Simulation summary

PET-OMAD-S (machine-learned potential) gives Ag (elemental silver) a mean linear thermal expansivity at 300 K of 17.03 10⁻⁶/K, a Grüneisen parameter at 300 K of 2.369, an isobaric heat capacity at 300 K of 25.12 J/(mol K) and an absolute entropy at 298.15 K of 40.74 J/(mol K). In experiments on Ag (Fm-3m), the linear thermal expansion coefficient is 19.1 10⁻⁶/K (99.95 wt% min purity), the Grüneisen parameter is 2.4 (close-packed), the heat capacity is 25.35 J/(mol K) (fcc, 298 K) and the standard entropy is 42.6 J/(mol K) (298.15 K, evaluated compilation).

PET-OMAD-S (machine-learned potential) gives CaCdO2 (space group No. 123) a mean linear thermal expansivity at 300 K of 12.13 10⁻⁶/K, a Grüneisen parameter at 300 K of 1.639, an isobaric heat capacity at 300 K of 88.72 J/(mol K) and an absolute entropy at 298.15 K of 99.68 J/(mol K).